Computed values

Formula; Symmetry; Method; Remark; Result; lab value
aluminum calcium boron oxynitride glass (Ca/(Al+Ca+B) = 0.19, B/(Al+Ca+B) = 0.16, N/(N+O) = 0.38); -; r²SCAN+rVV10; a learned potential made the glass; "longitudinal speed of sound 7.61 km/s; transverse speed of sound 4.20 km/s"; -
LaTe3 (lanthanum tritelluride); Cmcm, orthorhombic; vdW-DF-cx; -; "longitudinal speed of sound 3.33 km/s; transverse speed of sound 1.89 km/s; Debye temperature 190 K"; Debye temperature = 180 K (from the low-temperature heat capacity, on a single crystal)